DFT results

According to MACE-MPA-0 (machine-learned potential), Rh5Al3 in Cmmm has an E_f of -0.75 eV per atom. At the PET-MAD-S 1.6 (machine-learned potential) level, Au4AgSn in Cmmm, orthorhombic shows an E_f of -0.01 eV per atom. At the DFT-r2SCAN level, AuPO4 in C2/c, monoclinic shows an E_f of -1.44 eV per atom. According to DFT-r2SCAN, YFeGa5 in P4/mmm, tetragonal has an E_f of -0.38 eV per atom. At the DFT-r2SCAN level, Sr2SeCl2 in P-3m1, trigonal shows an E_f of -2.63 eV per atom. At the DFT-r2SCAN level, Zn3SeC3 in P-6m2 shows an E_f of 0.65 eV per atom. According to DFT-r2SCAN, Rb2TlInF6 in R-3 has an E_f of -2.75 eV per atom. According to r2SCAN+rVV10, La8Ge3Sb3 in C2 has an E_f of -1.15 eV per atom. At the DFT-r2SCAN level, RhPd5Sn2 in Pbam, orthorhombic shows an E_f of -0.42 eV per atom. According to DFT-r2SCAN, Sr3SnNb8O24 in P1 has an E_f of -2.98 eV per atom. In experiments on Pt2Si (I4/mmm), the formation enthalpy is -190 kJ/mol (298.15 K, calorimetry). At the DFT-HSE06 level, Pt2Si in Immm shows an E_f of -0.59 eV per atom. According to r2SCAN+rVV10, La3AsS5Br2 in Cc has an E_f of -2.00 eV per atom. Experiment gives KSb (P21/c) a formation enthalpy of -83 kJ/mol (298 K, thermochemical tables). According to r2SCAN, corrected for spin-orbit coupling, KSb in P2_1/c, monoclinic has an E_f of -0.58 eV per atom. According to DFT-r2SCAN, Sr3Co4Si4 in I-43m has an E_f of -0.35 eV per atom. According to DFT-PBEsol, Ba2Ir2Al7In in P2/m, monoclinic has an E_f of -0.46 eV per atom. At the rMS-RPBEl level, NbWIr6 in P-3m1, trigonal (remark: doubtful: it includes the strain energy of another functional's geometry) shows an E_f of -0.52 eV per atom. According to DFT-r2SCAN, Sc3Au2In in P4/mmm has an E_f of -0.75 eV per atom. At the DFT-PBEsol level, LiVTe2 in P-3m1, trigonal shows an E_f of -0.42 eV per atom. According to DFT-r2SCAN, MgHfZrAg in P4mm, tetragonal has an E_f of -0.10 eV per atom. At the DFT-r2SCAN level, YAl in Pbcm, orthorhombic shows an E_f of -0.48 eV per atom. At the rev-vdW-DF2 level, Sb3AsI12Br8Cl24 in P1, triclinic shows an E_f of -0.43 eV per atom. At the DFT-r2SCAN level, Ba4Zn3F14 in P-62m, hexagonal shows an E_f of -3.52 eV per atom. At the r2SCAN+rVV10 level, BaCr2Te4 in Pnma shows an E_f of -0.90 eV per atom. According to DFT-PBEsol, PtNiAl2 in Fm-3m has an E_f of -0.83 eV per atom. According to DFT-r2SCAN, SrCdSi in P63/mmc has an E_f of -0.44 eV per atom. According to r2SCAN+rVV10, C4H18Cl2CuN10O2 in P-1, triclinic has an E_f of -0.46 eV per atom. According to DFT-r2SCAN, OsGe in P213 has an E_f of 0.12 eV per atom. According to SevenNet-0 (machine-learned potential), Ta3Mn3Ir3Al2Tl in Imm2, orthorhombic has an E_f of -0.39 eV per atom. According to DFT-r2SCAN, Cu5SnP in P4/mmm, tetragonal has an E_f of -0.01 eV per atom. At the DFT-r2SCAN level, SrPbF6 in R-3 shows an E_f of -2.92 eV per atom. At the DFT-r2SCAN level, a substitutionally disordered alloy of (Ta0.75Nb0.25)2Se3 in P2_1/m, monoclinic shows an E_f of -0.90 eV per atom. According to BLYP, Hf3ZrN4 in Pmmm has an E_f of -1.69 eV per atom.